Calculated properties

barium silver arsenide (BaAgAs) (No. 194); B3PW91; calculated E_g: 0.94 eV
lithium vanadium bromide (LiV2Br6) (No. 149); r2SCAN+U; calculated E_g: 0.44 eV
rock-salt barium sulfide (No. 225), +1% biaxial strain in (001), no Poisson relaxation; GW (G0W0@PBE); calculated E_g: 3.56 eV; vs measured: unstrained BaS (NaCl type, Fm-3m): band gap = 3.81 eV (single crystal, 2 K, indirect, X conduction band to Gamma valence band)
PbSb2O6-type strontium metaantimonate; HSE; calculated E_g: 4.83 eV; vs measured: band gap = 5.0 eV (powder, optical)
InLiSiTe4 (No. 82); HSE; calculated E_g: 2.32 eV
InBN2 (No. 115); HSE06@PBE; calculated E_g: 2.00 eV
lithium cobalt chloride (LiCoCl4) (No. 13); HSE; calculated E_g: 2.72 eV
BaPb(CN2)2 (R-3m); r²SCAN; calculated E_g: 1.79 eV
Ba2AlTaO6 (Fm-3m); GW (G0W0@r2SCAN); calculated E_g: 5.71 eV
indium hafnium sulfide (InHfS2) (No. 166); GGA-PBEsol; calculated E_g: 0.00 eV
RhO2 (P42/mnm), at 1.5 GPa; GGA-PBE; calculated E_g: 0.00 eV
CoCuGa2 (Fm-3m); PW91; calculated E_g: 0.00 eV